Ca8PtIn2 (001) (space group #12) (d_slab = 20.2 Å) was studied in HSE06, where its calculated band gap equals 0.00 eV.
Within r²SCAN, AgBi2RuO6 (space group R3) (remark: without LO-TO splitting) is found to have a maximum zone-center phonon frequency (no LO-TO splitting) of 614 cm-1.
Within r2SCAN with HSE06 band edges, CoSi on a SiGe(110) substrate is found to have an n-type Schottky barrier height of 0.768 eV and a p-type Schottky barrier height of 0.266 eV.
Within r2SCAN+rVV10, LaAuSe (space group #129) is found to have a Bader partial charge averaged over La sites of 1.78 e, a Bader partial charge averaged over Au sites of -0.56 e and a Bader partial charge averaged over Se sites of -1.22 e.
Within r2SCAN+rVV10, amorphous Ge0.36S0.64 (remark: a learned potential made the glass) is found to have a harmonic phonon specific heat at 100 K of 0.272 J/g·K, a harmonic phonon specific heat at 150 K of 0.360 J/g·K, a harmonic phonon specific heat at 200 K of 0.417 J/g·K, a harmonic phonon specific heat at 250 K of 0.451 J/g·K, a harmonic phonon specific heat at 300 K of 0.473 J/g·K and a harmonic phonon specific heat at 400 K of 0.498 J/g·K.
FeVTe2 (space group #14) was studied in r2SCAN+rVV10, where its barrier height for layer gliding equals 4.45 meV/Å² and its energy barrier for interlayer sliding at the more resistant gap if two exist equals 4.45 meV/Å².
RbK3SeSO6 (space group #156) was studied in PBEsol, where its average high-frequency dielectric constant equals 2.615, its n_avg (long-wavelength limit, mean over directions) equals 1.617 and its refractive index difference n_e − n_o equals -0.047.
LaPd5Au2 (space group #139) was studied in r²SCAN, where its La 5d orbital occupancy per atom equals 2.1, its centre of gravity of the occupied La 5d states with respect to the Fermi energy equals -2.86 eV, its La 4f orbital occupancy per atom equals 0.3, its centre of gravity of the occupied La 4f states with respect to the Fermi energy equals -2.14 eV, its Pd 4d orbital occupancy per atom equals 9.4 and its centre of gravity of the occupied Pd 4d states with respect to the Fermi energy equals -2.33 eV.
Within r2SCAN+rVV10, La2NI2Br (space group #12) is found to have an E_above_hull of 47 meV per atom, an atomisation energy per atom of 4.88 eV/atom, a mass density of 5.52 g cm⁻³ and a ΔH_f (incl. SOC) of -1.934 eV/atom.
SrO (space group #221) was studied in r²SCAN, where its conduction-band effective mass equals 0.60 m₀. As measured, SrO (Fm-3m) has an electron mass of 0.77 m_e (polaron, Hall mobility).
Within SevenNet-l3i5+D3(BJ) (machine-learned potential), KAgF6 (11-20) (space group #166) (d_slab = 11.5 Å) is found to have a surface energy of 0.16 J/m².
TlCu2InCl6 (space group R-3) (at 2 GPa) was studied in HSE06, where its relative change in volume ΔV/V_0 equals -9.856 %.
InTi5Te8 (space group #12) was studied in r2SCAN+rVV10, where its net spin magnetisation including spin-orbit coupling equals 4.24 μB per formula unit.
Within r2SCAN+U, BaV4O9 (space group #85) is found to have a total magnetic moment per atom of 0.00 Bohr magnetons per atom.
Ir2YO6 (space group #162) was studied in PBEsol, where its calculated band gap equals 0.00 eV.
Na4OI2(001) (I4/mmm) on AgInTe2(001) (I-42d) was studied in r2SCAN+rVV10, where its work of separation equals 0.167 J/m², its shortest interfacial contact distance equals 3.30 Å and its interface dipole barrier equals -0.271 eV.
Ru2ZrSn (space group Fm-3m) (at 600 K) was studied in r²SCAN, where its cubic anharmonic force as a percentage of the harmonic force at classical thermal displacements equals 15, its four-phonon share of heat-carrying phonon scattering in per cent equals 19 and its percentage of κ_lat carried by phonon coherences equals 2.
RbCr4O8 (space group #87) was studied in r2SCAN+U, where its volume per atom equals 11.0 Å3/atom. Experiment gives RbCr4O8 (C2/m) a volume of 11.02 Å³/atom (diffraction).
Within r²SCAN, o-MoRuP is found to have a V_zz(Mo) of -7.79 ×10²¹ V/m², an electric field gradient asymmetry η at the molybdenum nucleus of 0.47, a Mo NQCC (absolute value) of 4.14 MHz, a highest Mo NQR frequency of 1.19 MHz, a V_zz(Ru) of -1.31 ×10²¹ V/m² and an electric field gradient asymmetry η at the ruthenium nucleus of 0.91.
monolayer ZrS2 on TiC(100) was studied in r2SCAN+rVV10 with HSE06 band edges (remark: this method failed a lab check: a barrier's change between two contacts, against spectra), where its n-type Schottky barrier height equals 0.292 eV and its p-type Schottky barrier height equals 1.694 eV.
Within r²SCAN, Ni3RuGe2 (space group Pmc21) is found to have a small-sphere absorption in water over the 400–700 nm range of 15 μm²/μm³ and a small-sphere absorption in water over the 700–1350 nm range of 4.6 μm²/μm³.
NbPt2 (space group #63) was studied in SevenNet-0 (machine-learned potential), where its lowest Γ-point phonon frequency excluding acoustic modes (imaginary reported as negative) equals 25.33 cm-1.
monoclinic SiP2O7 (space group #14) (for T = 600 K) was studied in r²SCAN, where its ω at 50% κ_ph accumulation equals 112 cm-1 and its ω at 90% κ_ph accumulation equals 467 cm-1.
Within r²SCAN, Sr8Al3 (space group #2) is found to have a density of states at the Fermi level of 0.21 per eV per atom.
LiGa(PO4)F (space group P-1) was studied in r²SCAN, where its Ga 4s orbital occupancy per atom equals 0.5, its centroid of the occupied Ga 4s PDOS (E_VBM = 0) equals -7.47 eV, its Ga 4p orbital occupancy per atom equals 0.7, its centroid of the occupied Ga 4p PDOS (E_VBM = 0) equals -5.27 eV, its P 3p orbital occupancy per atom equals 1.1 and its centroid of the occupied P 3p PDOS (E_VBM = 0) equals -4.99 eV.
Within r2SCAN+U, FeAlTiO5 (space group #36) (element: Al) is found to have an electric field gradient V_zz at the Al site of -0.38 10²¹ V/m², an EFG asymmetry parameter η at Al of 0.08, a ²⁷Al quadrupolar coupling constant of 1.34 MHz and a highest ²⁷Al NQR frequency of 0.4 MHz.
Within HSE06 + spin-orbit coupling, electrons in Li4NH (space group I41/a) is found to have a (S²σ/τ)_max at T = 300 K of 19 ×10¹⁰ W/(m K² s), a (S²σ/τ)_max at T = 600 K of 42 ×10¹⁰ W/(m K² s) and a (S²σ/τ)_max at T = 900 K of 67 ×10¹⁰ W/(m K² s).
Within HSEsol, CuInGa3 (space group P21/m) is found to have a calculated band gap of 0.00 eV.
CsMn2F6 (space group #74) was studied in HSE06, where its size of the largest magnetic moment inside any manganese atomic sphere equals 4.13 μB and its size of the largest magnetic moment inside any fluorine atomic sphere equals 0.10 μB.
Within r2SCAN+U, Li4CoIrO6 (space group #5) is found to have an E_above_hull of 24 meV per atom, a mass density of 6.02 g cm⁻³ and a ΔH_f (incl. SOC) of -1.706 eV/atom.
LiIn3F6 (space group #225) was studied in r²SCAN, where its heat of formation equals -2.45 eV/atom.
Within r²SCAN, LaFeRuP2 (space group #119) is found to have a second-order elastic constant C11 of 259 GPa, a second-order elastic constant C12 of 87.3 GPa, a second-order elastic constant C13 of 69.4 GPa, a second-order elastic constant C33 of 95.3 GPa, a second-order elastic constant C44 of 53.9 GPa and a second-order elastic constant C66 of 110 GPa.